Calculated properties

PBE run on Na₄I₃Cl (Pm3̄m, #221) finished: bulk modulus = 17 GPa
r2SCAN+rVV10 run on Lu2ZnP2S (R3m) finished: bulk modulus = 89 GPa
PBEsol run on AlBNAs (R3m, #160), (0001)-plane biaxial strain: -3% finished: bulk modulus = 182 GPa
r2SCAN+U run on ilmenite-type MgMnO₃ finished: bulk modulus = 181 GPa
GFN1-xTB (tight binding) run on wurtzite GaAs (P63mc) finished: bulk modulus = 53 GPa; vs experiment: GaAs (phase not stated): bulk modulus = 76.7 GPa (78 K, adiabatic)
MACE-MPA-0 (machine-learned potential) run on HfZrV₂N₄ (P4/mmm, #123) finished: bulk modulus = 234 GPa
r2SCAN run on LuMgCo2B8 (Amm2) finished: bulk modulus = 209 GPa
r2SCAN run on Lu₄Al₂O (I4/mmm, #139) finished: bulk modulus = 78 GPa
r2SCAN+rVV10 run on BaGd₂Te₄ (Pnma, #62) finished: bulk modulus = 42 GPa
PBEsol run on VRuN (P4/nmm) finished: bulk modulus = 324 GPa
PBEsol run on Zn4TeS3 (P-43m) finished: bulk modulus = 69 GPa
PBEsol run on ScAl₂InO₆ (R3, #146) finished: bulk modulus = 205 GPa
r2SCAN run on ScPdAl (P-62m) finished: bulk modulus = 117 GPa
SevenNet-l3i5 (machine-learned potential) run on Sr₄HfZrO₈ (P2/m, #10) finished: bulk modulus = 111 GPa
PBEsol run on ScInN2 (R-3m), +1.2% biaxial strain in the (10-10) plane finished: bulk modulus = 181 GPa
PET-OMAD-S (machine-learned potential) run on SrCd₂As₂ (C2/m, #12) finished: bulk modulus = 52 GPa
PBEsol run on Ti3Al (P63/mmc), at 3 GPa finished: bulk modulus = 133 GPa; vs experiment: Ti3Al (P63/mmc) at ambient pressure: bulk modulus = 113 GPa
r2SCAN+rVV10 run on RbCuSb₂Te₄ (Cmcm, #63) finished: bulk modulus = 34 GPa
PBE run on rock-salt YN (Fm-3m) finished: bulk modulus = 159 GPa
PET-OMAD-S (machine-learned potential) run on rhombohedral SnTe finished: bulk modulus = 43 GPa; vs experiment: SnTe (cubic, Fm-3m): bulk modulus = 43.5 GPa (300 K)
LDA run on B₃As₂Sb (I4̄m2, #119) finished: bulk modulus = 129 GPa
PET-OMat-S (machine-learned potential) run on TiTaWC3 (I4mm) finished: bulk modulus = 316 GPa
r2SCAN+rVV10 run on Fe₂Se₃S (Pm, #6) finished: bulk modulus = 136 GPa
PBE run on rutile-type VF₂ finished: bulk modulus = 96 GPa
PBE run on A15 Mo₃Sn finished: bulk modulus = 216 GPa
r2SCAN+rVV10 run on TlAl₂SbO₆ (P3̄, #147) finished: bulk modulus = 55 GPa
PBE run on Al₂SbP (P4̄m2, #115) finished: bulk modulus = 63 GPa
PET-OMAD-S (machine-learned potential) run on TaW₂ (I4/mmm, #139) finished: bulk modulus = 251 GPa
PBE run on NiRuAl2 (P4/mmm) finished: bulk modulus = 177 GPa
r2SCAN run on ilmenite NiTiO₃ (R3̄, #148) finished: bulk modulus = 202 GPa
MACE-MPA-0 (machine-learned potential) run on Ga₂AlP₂As (P3m1, #156) finished: bulk modulus = 82 GPa
PET-OMAD-S (machine-learned potential) run on TaP (I41md), at 4 GPa finished: bulk modulus = 219 GPa; vs experiment: TaP (I41md) at ambient pressure: bulk modulus = 225 GPa (synchrotron XRD in a diamond anvil cell)